KAgSn2Br6 (P1) by HSE06 hybrid DFT -> computed least direct gap 3.18 eV, computed band gap with spin-orbit coupling 3.06 eV, computed least direct gap with spin-orbit coupling 3.07 eV
La3Ta2N5S2 (I4/mmm) by HSE06 hybrid DFT -> computed least direct gap 1.22 eV, computed band gap with spin-orbit coupling 1.05 eV, computed least direct gap with spin-orbit coupling 1.09 eV
cubic SrTiO3 (Pm-3m) by r2SCAN meta-GGA -> computed least direct gap 2.62 eV; vs experimental value: smallest direct gap 3.75 eV (perovskite, ellipsometry)
LaSnF7 (P21/c) by HSE06 hybrid DFT -> computed least direct gap 7.83 eV